Simulation summary

formula; space group; case; theory; result; observed
hexagonal WSi2; P6222; -; r2SCAN; "lowest zone-center optical phonon frequency (negative if imaginary) 161.5 cm-1; linear CTE α_avg (300 K) 6.898 10⁻⁶/K; basal-plane linear expansion coefficient α_⊥ at room temperature 7.827 10⁻⁶/K; c-axis coefficient of thermal expansion (CTE) at room temperature 5.040 10⁻⁶/K; Grüneisen parameter at room temperature 1.856; heat capacity at constant pressure (300 K) 64.59 J/(mol K)"; "WSi2 (I4/mmm): linear thermal expansion coefficient = 8.46 10⁻⁶/K, linear thermal expansion coefficient = 11.3 10⁻⁶/K (along c), heat capacity = 64.27 J/(mol K) (298.15 K); WSi2 (tetragonal, I4/mmm): linear thermal expansion coefficient = 7.5 10⁻⁶/K (single crystal, in the basal plane, 293 to 1073 K)"
Ba2GaTaO6; P4/mmm; -; PBEsol; "lowest zone-center optical phonon frequency (negative if imaginary) 93.35 cm-1; linear CTE α_avg (300 K) 10.09 10⁻⁶/K; Grüneisen parameter at room temperature 1.852; heat capacity at constant pressure (300 K) 209.9 J/(mol K); 298.15 K entropy 238.4 J/(mol K)"; -
BaBeSi; Pnma; -; PBEsol; "lowest zone-center optical phonon frequency (negative if imaginary) 50.94 cm-1; linear CTE α_avg (300 K) 11.79 10⁻⁶/K; Grüneisen parameter at room temperature 0.962; heat capacity at constant pressure (300 K) 66.27 J/(mol K); 298.15 K entropy 94.62 J/(mol K)"; -
NiAs-type BaO; P63/mmc; -; PET-OMAD-S (machine-learned potential); "lowest zone-center optical phonon frequency (negative if imaginary) 81.20 cm-1; linear CTE α_avg (300 K) 16.64 10⁻⁶/K; basal-plane linear expansion coefficient α_⊥ at room temperature 17.53 10⁻⁶/K; c-axis coefficient of thermal expansion (CTE) at room temperature 14.85 10⁻⁶/K; Grüneisen parameter at room temperature 1.852; heat capacity at constant pressure (300 K) 47.86 J/(mol K)"; "BaO (B1, Fm-3m): linear thermal expansion coefficient = 17.8 10⁻⁶/K (293 to 1148 K); BaO (Fm-3m): linear thermal expansion coefficient = 17.8 10⁻⁶/K (mean), Grüneisen parameter = 1.56, heat capacity = 47.4 J/(mol K) (298.15 K)"
MgPd2Sb; Fm-3m; -; PBEsol; "lowest zone-center optical phonon frequency (negative if imaginary) 90.40 cm-1; linear CTE α_avg (300 K) 18.98 10⁻⁶/K; Grüneisen parameter at room temperature 2.929; heat capacity at constant pressure (300 K) 101.64 J/(mol K); 298.15 K entropy 168.48 J/(mol K)"; -
ordered AlP0.5As0.5; P21/m; -; r2SCAN; "lowest zone-center optical phonon frequency (negative if imaginary) 69.90 cm-1; linear CTE α_avg (300 K) 4.289 10⁻⁶/K; Grüneisen parameter at room temperature 0.603; heat capacity at constant pressure (300 K) 43.00 J/(mol K); 298.15 K entropy 47.90 J/(mol K)"; -
MgSnPAs; I212121; -; PET-OMAD-S (machine-learned potential); "lowest zone-center optical phonon frequency (negative if imaginary) 68.78 cm-1; linear CTE α_avg (300 K) 4.370 10⁻⁶/K; Grüneisen parameter at room temperature 0.478; heat capacity at constant pressure (300 K) 91.36 J/(mol K); 298.15 K entropy 129.28 J/(mol K)"; -
ordered In0.8Al0.2Sb; I-4m2; -; PET-OMAD-S (machine-learned potential); "lowest zone-center optical phonon frequency (negative if imaginary) 36.36 cm-1; linear CTE α_avg (300 K) 1.269 10⁻⁶/K; Grüneisen parameter at room temperature 0.141; heat capacity at constant pressure (300 K) 47.86 J/(mol K); 298.15 K entropy 85.46 J/(mol K)"; -
Pt2Si; Fm-3m; -; PBEsol; "lowest zone-center optical phonon frequency (negative if imaginary) 163.3 cm-1; linear CTE α_avg (300 K) 7.876 10⁻⁶/K; Grüneisen parameter at room temperature 2.204; heat capacity at constant pressure (300 K) 70.44 J/(mol K); 298.15 K entropy 97.86 J/(mol K)"; -
TiSi3O8; Pmmm; -; PBEsol; "lowest zone-center optical phonon frequency (negative if imaginary) 139.1 cm-1; linear CTE α_avg (300 K) 4.796 10⁻⁶/K; Grüneisen parameter at room temperature 1.243; heat capacity at constant pressure (300 K) 187.7 J/(mol K); 298.15 K entropy 128.9 J/(mol K)"; -
MgCrO4; Cmcm; -; r2SCAN; "lowest zone-center optical phonon frequency (negative if imaginary) 134.9 cm-1; linear CTE α_avg (300 K) 9.998 10⁻⁶/K; Grüneisen parameter at room temperature 0.842; heat capacity at constant pressure (300 K) 106.32 J/(mol K); 298.15 K entropy 101.10 J/(mol K)"; -
MgBe2N2; P-3m1; -; PET-OMAD-S (machine-learned potential); "lowest zone-center optical phonon frequency (negative if imaginary) 325.2 cm-1; linear CTE α_avg (300 K) 7.162 10⁻⁶/K; basal-plane linear expansion coefficient α_⊥ at room temperature 7.460 10⁻⁶/K; c-axis coefficient of thermal expansion (CTE) at room temperature 6.567 10⁻⁶/K; Grüneisen parameter at room temperature 1.291; heat capacity at constant pressure (300 K) 72.90 J/(mol K)"; -
Sr2CuO2Cl; R-3m; -; PET-OMAD-S (machine-learned potential); "lowest zone-center optical phonon frequency (negative if imaginary) 58.84 cm-1; linear CTE α_avg (300 K) 12.15 10⁻⁶/K; Grüneisen parameter at room temperature 1.118; heat capacity at constant pressure (300 K) 133.14 J/(mol K); 298.15 K entropy 183.36 J/(mol K)"; -
CaAl2As2; R-3m; -; PET-OMAD-S (machine-learned potential); "lowest zone-center optical phonon frequency (negative if imaginary) 91.09 cm-1; linear CTE α_avg (300 K) 8.601 10⁻⁶/K; basal-plane linear expansion coefficient α_⊥ at room temperature 9.109 10⁻⁶/K; c-axis coefficient of thermal expansion (CTE) at room temperature 7.585 10⁻⁶/K; Grüneisen parameter at room temperature 0.916; heat capacity at constant pressure (300 K) 115.10 J/(mol K)"; -
BaMg2O3; Immm; -; PBEsol; "lowest zone-center optical phonon frequency (negative if imaginary) 104.6 cm-1; linear CTE α_avg (300 K) 11.42 10⁻⁶/K; Grüneisen parameter at room temperature 1.544; heat capacity at constant pressure (300 K) 122.70 J/(mol K); 298.15 K entropy 124.20 J/(mol K)"; -
wurtzite MgS; P63mc; started as wurtzite; PBEsol; "lowest zone-center optical phonon frequency (negative if imaginary) 85.30 cm-1; linear CTE α_avg (300 K) 3.934 10⁻⁶/K; Grüneisen parameter at room temperature 0.423; heat capacity at constant pressure (300 K) 43.94 J/(mol K); 298.15 K entropy 52.18 J/(mol K)"; "MgS (Fm-3m): heat capacity = 45.6 J/(mol K) (298 K), standard entropy = 50.33 J/(mol K) (298.15 K); MgS (cubic, Fm-3m): linear thermal expansion coefficient = 14.6 10⁻⁶/K"
ZrSnO4; P21/c; -; PBEsol; "lowest zone-center optical phonon frequency (negative if imaginary) 89.35 cm-1; linear CTE α_avg (300 K) 2.690 10⁻⁶/K; Grüneisen parameter at room temperature 0.622; heat capacity at constant pressure (300 K) 115.62 J/(mol K); 298.15 K entropy 114.72 J/(mol K)"; -
BeO; Pm-3n; -; LDA; "lowest zone-center optical phonon frequency (negative if imaginary) 325.1 cm-1; linear CTE α_avg (300 K) 3.493 10⁻⁶/K; Grüneisen parameter at room temperature 0.729; heat capacity at constant pressure (300 K) 26.16 J/(mol K); 298.15 K entropy 15.718 J/(mol K)"; "BeO (alpha, P63mc): heat capacity = 25.8 J/(mol K) (300 K); BeO (bromellite, P63mc): Grüneisen parameter = 1.27 (298 K), standard entropy = 13.77 J/(mol K) (298 K); BeO (wurtzite, P63mc): linear thermal expansion coefficient = 9 10⁻⁶/K (ceramic)"
MgLu3N; Pm-3m; -; PET-OMAD-S (machine-learned potential); "lowest zone-center optical phonon frequency (negative if imaginary) 94.02 cm-1; linear CTE α_avg (300 K) 8.139 10⁻⁶/K; Grüneisen parameter at room temperature 1.143; heat capacity at constant pressure (300 K) 115.50 J/(mol K); 298.15 K entropy 174.55 J/(mol K)"; -
MgTaRu2; Fm-3m; -; PET-OMAD-S (machine-learned potential); "lowest zone-center optical phonon frequency (negative if imaginary) 152.3 cm-1; linear CTE α_avg (300 K) 7.909 10⁻⁶/K; Grüneisen parameter at room temperature 1.841; heat capacity at constant pressure (300 K) 93.04 J/(mol K); 298.15 K entropy 118.80 J/(mol K)"; -
CdPbPAs; I212121; -; r2SCAN; "lowest zone-center optical phonon frequency (negative if imaginary) 43.21 cm-1; linear CTE α_avg (300 K) 5.405 10⁻⁶/K; Grüneisen parameter at room temperature 0.617; heat capacity at constant pressure (300 K) 94.48 J/(mol K); 298.15 K entropy 158.92 J/(mol K)"; -
MgGeO3; R32; -; PET-OMAD-S (machine-learned potential); "lowest zone-center optical phonon frequency (negative if imaginary) 205.5 cm-1; linear CTE α_avg (300 K) 8.856 10⁻⁶/K; Grüneisen parameter at room temperature 1.558; heat capacity at constant pressure (300 K) 91.00 J/(mol K); 298.15 K entropy 71.50 J/(mol K)"; "MgGeO3 (R-3): linear thermal expansion coefficient = 7.77 10⁻⁶/K (333 K, X-ray powder diffraction); MgGeO3 (phase not stated): standard entropy = 70.5 J/(mol K) (298 K)"
Ca5SSe4; Immm; -; PBEsol; "lowest zone-center optical phonon frequency (negative if imaginary) 78.62 cm-1; linear CTE α_avg (300 K) 14.35 10⁻⁶/K; Grüneisen parameter at room temperature 1.457; heat capacity at constant pressure (300 K) 240.9 J/(mol K); 298.15 K entropy 338.1 J/(mol K); mean electronic dielectric constant ε_∞ 5.720"; -
NiCu2Al; P4/mmm; -; PET-OMAD-S (machine-learned potential); "lowest zone-center optical phonon frequency (negative if imaginary) 174.9 cm-1; linear CTE α_avg (300 K) 14.39 10⁻⁶/K; Grüneisen parameter at room temperature 2.014; heat capacity at constant pressure (300 K) 94.12 J/(mol K); 298.15 K entropy 113.68 J/(mol K)"; -